[r2SCAN+D4] C2As4O4Se3 (space group C2/c) (remark: without LO-TO splitting): ω_max(Γ) = 1476 cm⁻¹
[r2SCAN] InAl2GaBAs5 (space group Cm), +2% biaxial strain in the (001) plane (remark: without LO-TO splitting): ω_max(Γ) = 577 cm⁻¹
[PBEsol] full-Heusler MnCo2Si, (110) plane strained biaxially by +4.5% (remark: without LO-TO splitting): ω_max(Γ) = 349 cm⁻¹
[PBEsol] GaAl2P3 (space group Imm2), uniaxially strained by +2% along [100] (remark: without LO-TO splitting): ω_max(Γ) = 437 cm⁻¹
[r2SCAN] indium niobate (space group Pnc2), (001) plane strained biaxially by -2.4% (remark: without LO-TO splitting): ω_max(Γ) = 856 cm⁻¹ [lab value: unstrained InNbO4 (P2/c): highest zone-centre phonon = 817 cm⁻¹ (powder, Raman spectroscopy)]
[r2SCAN] MgZnGe2O6 (space group C2/c) (remark: without LO-TO splitting): ω_max(Γ) = 842 cm⁻¹
[LDA] RbCN (space group Pmmn), on the lattice of KCN (remark: without LO-TO splitting): ω_max(Γ) = 2144 cm⁻¹
[HSE06] RbCsMgBrCl3 (space group I4mm) (remark: without LO-TO splitting): ω_max(Γ) = 254 cm⁻¹
[r2SCAN] Rb3K3HgF8 (space group R-3m) (remark: without LO-TO splitting): ω_max(Γ) = 340 cm⁻¹
[r2SCAN] Ca2Ru2O7 (space group Ima2) (remark: without LO-TO splitting): ω_max(Γ) = 820 cm⁻¹
[HSE06] CsCl-type iron monosilicide, (110) plane strained biaxially by -1% (remark: without LO-TO splitting): ω_max(Γ) = 360 cm⁻¹ [lab value: unstrained FeSi (cubic B20, P213): highest zone-centre phonon = 436 cm⁻¹ (Raman scattering)]
[r2SCAN] PdZrF6 (space group P-31c) (remark: without LO-TO splitting): ω_max(Γ) = 624 cm⁻¹
[HSE06] PbSiO4 (space group F-43m), cell parameters taken from SnSiO4 (remark: without LO-TO splitting): ω_max(Γ) = 1196 cm⁻¹
[r2SCAN] Ca2BiSbO6 (space group R-3), at 2 GPa (remark: without LO-TO splitting): ω_max(Γ) = 691 cm⁻¹
[HSE06] LaY2NC2 (space group P-3m1) (remark: without LO-TO splitting): ω_max(Γ) = 481 cm⁻¹
[r2SCAN] CdAlSiN3 (space group P21) (remark: without LO-TO splitting): ω_max(Γ) = 910 cm⁻¹
[optB88-vdW] Ag2TeI6 (space group P-31m) (remark: without LO-TO splitting): ω_max(Γ) = 142 cm⁻¹
[r2SCAN+rVV10] KBiTe2 (space group R-3m) (remark: without LO-TO splitting): ω_max(Γ) = 133 cm⁻¹
[PBEsol] SrTeF6 (space group C2/m) (remark: without LO-TO splitting): ω_max(Γ) = 554 cm⁻¹
[r2SCAN] CaMg2ZnF8 (space group Cmmm) (remark: without LO-TO splitting): ω_max(Γ) = 507 cm⁻¹
[PBEsol] rock-salt GaTe (space group Fm-3m), -3% uniaxial strain along [111] (remark: without LO-TO splitting): ω_max(Γ) = 99 cm⁻¹ [lab value: unstrained GaTe (monoclinic layered, C2/m): highest zone-centre phonon = 283 cm⁻¹ (single crystal, 300 K, micro-Raman)]
[r2SCAN] Sr2PtH4 (space group I4/mmm), +2% biaxial strain in the (001) plane, other dimensions held (remark: without LO-TO splitting): ω_max(Γ) = 2059 cm⁻¹
[GFN1-xTB (tight binding)] In4AlP4As (space group I-4m2) (remark: without LO-TO splitting): ω_max(Γ) = 369 cm⁻¹
[r2SCAN] Mn2Hf3S8 (space group C2/m) (remark: without LO-TO splitting): ω_max(Γ) = 376 cm⁻¹
[r2SCAN] copper(I) tetracyanoborate (space group P-43m) (remark: without LO-TO splitting): ω_max(Γ) = 2315 cm⁻¹
[r2SCAN] Lu7YO12 (space group I2_12_12_1) (remark: without LO-TO splitting): ω_max(Γ) = 613 cm⁻¹
[BEEF-vdW] Pd2CuSn2 (space group P-3m1), on the lattice of Pd2AgSn2 (remark: without LO-TO splitting): ω_max(Γ) = 166 cm⁻¹
[PET-OMat-S (machine-learned potential)] Nb5W (space group Cmmm) (remark: without LO-TO splitting): ω_max(Γ) = 227 cm⁻¹
[r2SCAN] BaF2 (space group P63/mmc) (remark: has imaginary modes; without LO-TO splitting): ω_max(Γ) = 321 cm⁻¹ [lab value: BaF2 (fluorite, Fm-3m): highest zone-centre phonon = 240.9 cm⁻¹ (single crystal, 300 K, Raman spectroscopy)]
[r2SCAN] NiPtPd8Bi2 (space group C2/m), at 1.5 GPa (remark: without LO-TO splitting): ω_max(Γ) = 199 cm⁻¹
[r2SCAN] GaAl4N5 (space group Immm), uniaxially strained by -1.5% along [010] (remark: without LO-TO splitting): ω_max(Γ) = 796 cm⁻¹
[r2SCAN+rVV10] PtC4N2H16Cl6 (space group Immm) (remark: has imaginary modes; without LO-TO splitting): ω_max(Γ) = 3369 cm⁻¹